Calculated properties

Calculations on Mn2NbS6 (space group C2/m) with r2SCAN+rVV10 yield a volume of 18.9 Å³ per atom.
Calculations on an Y₃Si₅/Si (001) Schottky junction, with Zn segregation with r2SCAN with HSE06 band edges (remark: this method failed its lab check) yield an electron barrier of 0.24 eV and a hole barrier of 0.88 eV.
Calculations on tetragonal Ba-Mg-Zn-Al compound Ba₂MgZn₃Al₄ (space group P4̄m2) with r2SCAN meta-GGA yield an elastic constant (C11) of 95.3 GPa, an elastic constant (C12) of 14.5 GPa, an elastic constant (C13) of 34.7 GPa, an elastic constant (C33) of 79.4 GPa, an elastic constant (C44) of 43.8 GPa and an elastic constant (C66) of 28.2 GPa.
Calculations on monoclinic C₄H₁₂Br₄CuN₂ (space group C2/c) with r2SCAN+rVV10 yield a quadrupole coupling size (Cu) of 80.5 MHz and a highest NQR line (Cu) of 41.4 MHz.
Calculations on rhombohedral Pt-Au-Zn compound Pt₂AuZn (space group R3̄m) with r2SCAN meta-GGA yield a states at the Fermi level of 0.43 per eV per atom.
Calculations on cubic rubidium lithium copper chloride (Rb₂LiCuCl₆) (space group Fm3̄m) with r2SCAN meta-GGA yield a field gradient Vzz (Rb) of -0.011 ×10²¹ V/m², a field gradient's asymmetry (Rb) of 0.00, a quadrupole coupling size (Rb) of 0.036 MHz, a highest NQR line (Rb) of 0.018 MHz, a field gradient Vzz (Li) of 0.00 ×10²¹ V/m² and a field gradient Vzz (Cu) of 0.104 ×10²¹ V/m².
Calculations on hexagonal Y-Pd-Al-Sn compound Y₃PdAl₃Sn₂ (space group P6̄2m) with r2SCAN meta-GGA yield a shear modulus of 47.2 GPa, a Young's modulus of 119 GPa, a Poisson ratio of 0.26, a density of 5.80 g/cm³, a hydrostatic bulk modulus of 80.3 GPa and a universal anisotropy index of 0.85.
With PET-OMat-S (machine-learned potential), we obtain for Nb5Fe (space group P4/mmm) a volume of 17.1 Å³ per atom.
Calculations on orthorhombic NaLiZnP₂O₇ (space group C222₁) with r2SCAN meta-GGA yield a mean Bader charge (Na) of 0.91 e, a mean Bader charge (Li) of 0.90 e, a mean Bader charge (Zn) of 1.40 e, a mean Bader charge (P) of 3.86 e and a mean Bader charge (O) of -1.56 e.
In the lab, K3Ta2S11 (P21/c) shows a band gap of 2.21 eV (powder, diffuse reflectance). Calculations on monoclinic potassium tantalum sulfide (K₃Ta₂S₁₁) (space group C2/c) with HSE06 hybrid DFT yield a theoretical least direct gap of 2.63 eV, a theoretical band gap with spin-orbit coupling of 2.59 eV and a theoretical least direct gap with spin-orbit coupling of 2.62 eV.
With r2SCAN+U+rVV10, we obtain for KCoAlCl6 (space group C2) a mean Bader basin volume (K) of 21.7 Å³, a mean Bader basin volume (Co) of 10.5 Å³, a mean Bader basin volume (Al) of 4.2 Å³ and a mean Bader basin volume (Cl) of 30.5 Å³.
Calculations on diffusion of the Ga_Ir-V_Ir complex in fcc Ir with r2SCAN meta-GGA yield a migration barrier (in all three dimensions) of 2.41 eV, a top of the highest hop in which the guest moves of 0.35 eV, an activation energy of diffusion of 3.88 eV, a vacancy formation energy of 1.58 eV and a solute-vacancy binding energy (positive if they attract) of 0.11 eV.
With DFT (PBEsol), we obtain for orthorhombic Cr-Ni-Al compound CrNi₃Al₂ (space group Cmmm) a magnetic moment of 0.54 μB per atom.
With r2SCAN meta-GGA, we obtain for tetragonal Fe-Ni-Au compound Fe₂Ni₉Au (space group P4/mmm) a states at the Fermi level per eV per atom of its element (Fe 3d) of 0.25, a states at the Fermi level per eV per atom of its element (Ni 3d) of 0.66 and a states at the Fermi level per eV per atom of its element (Au 5d) of 0.18.
With r2SCAN meta-GGA, we obtain for orthorhombic calcium iridium phosphide (CaIrP) (space group Pmc2₁) a states at the Fermi level per eV per atom of its element (Ca 3d) of 0.23, a states at the Fermi level per eV per atom of its element (Ir 5d) of 0.59 and a states at the Fermi level per eV per atom of its element (P 3p) of 0.48.
With r2SCAN meta-GGA, we obtain for monoclinic potassium praseodymium dysprosium oxide (K₃PrDy₂O₆) (space group C2/m) a hole mass (at 3° from a) of 2.2 m_e, a hole mass (along b) of 2.5 m_e and a hole mass (at 3° from the normal to the ab plane) of 8.5 m_e.
Calculations on hexagonal Nb-Fe-Al compound Nb₂Fe₃Al (space group P6₃/mmc) with r2SCAN meta-GGA yield a permittivity at 633 nm (ε1) of -1.7 and a permittivity at 633 nm (ε2) of 26.
With DFT-LDA, we obtain for the point defect Ag_In in hexagonal Ca-In compound CaIn₂ (space group P6₃/mmc) (4.17% Ag) a density of states within about 0.4 eV of the Fermi level of 0.237 states/eV per atom.
Calculations on rhombohedral RbMgN₃O₆ (space group R3) with r2SCAN meta-GGA (remark: without LO-TO splitting) yield a highest zone-center phonon of 1415 cm⁻¹.
Calculations on tetragonal copper cobalt chloride (Cu₂CoCl₄) (space group I4̄2m) with MACE-MPA-0 (machine-learned potential) yield a formation energy of -0.59 eV per atom.
With r2SCAN meta-GGA, we obtain for monoclinic strontium copper zinc fluoride (SrCuZnF₆) (space group C2) an energy above hull of 33 meV/atom, a cohesive energy of 4.25 eV/atom and a density of 4.46 g/cm³.
Calculations on monoclinic Pt₂GeO₆ (space group C2/m) (at 600 K) with r2SCAN+rVV10 yield a lattice thermal conductivity within one 100 nm grain (a) of 9.4 W/(m K), a lattice thermal conductivity within one 100 nm grain (b) of 29 W/(m K) and a lattice thermal conductivity within one 100 nm grain (c) of 7.6 W/(m K).
Calculations on hexagonal Zr-Pd-Zn compound ZrPdZn₄ (space group P6/mmm) with r2SCAN meta-GGA yield an interband ε2 (3 eV) of 14 and an interband ε2 (5 eV) of 10.
With DFT-LDA, we obtain for tetragonal Y-Hf compound Y₄Hf₃ (space group I4/mmm) a formation energy of 0.11 eV per atom.